{"formula": "Ti3Fe2Zn", "sg": "P4/mmm", "case": "at 7.5 GPa", "xc": "GGA-PBEsol", "remark": "without LO-TO splitting", "top zone-centre optical mode [cm^-1]": 365}
{"formula": "AuPt₆Sb", "sg": "Fm3̄m", "xc": "HISS", "remark": "without LO-TO splitting", "top zone-centre optical mode [cm^-1]": 187}
{"formula": "quaternary Heusler MnCoNiSn", "sg": "F-43m", "case": "+0.5% biaxial strain in the (001) plane", "xc": "GGA-PBEsol", "remark": "without LO-TO splitting", "top zone-centre optical mode [cm^-1]": 237}
{"formula": "SeAt", "sg": "P1̄", "xc": "PET-MAD-S 1.6+D3(BJ) (machine-learned potential)", "remark": "doubtful: it relaxed to a cell whose proportions differ from the given one's by over 8%; without LO-TO splitting", "top zone-centre optical mode [cm^-1]": 253}
{"formula": "CBrN", "sg": "Pmmn", "case": "2 GPa", "xc": "rVV10", "remark": "without LO-TO splitting", "top zone-centre optical mode [cm^-1]": 2169, "experiment": "CBrN (Pmmn) at ambient pressure: highest zone-centre phonon 2190 cm⁻¹ (polycrystal, 78 K, Raman)"}
{"formula": "Ba₆N₃HCl₂", "sg": "P3̄m1", "xc": "r²SCAN+rVV10", "remark": "without LO-TO splitting", "top zone-centre optical mode [cm^-1]": 770}
{"formula": "Gd5Ru2O12", "sg": "C2/m", "xc": "r²SCAN", "remark": "without LO-TO splitting", "top zone-centre optical mode [cm^-1]": 714}
{"formula": "SnAs₂Se₂Te₂", "sg": "R3m", "xc": "rVV10", "remark": "without LO-TO splitting", "top zone-centre optical mode [cm^-1]": 184}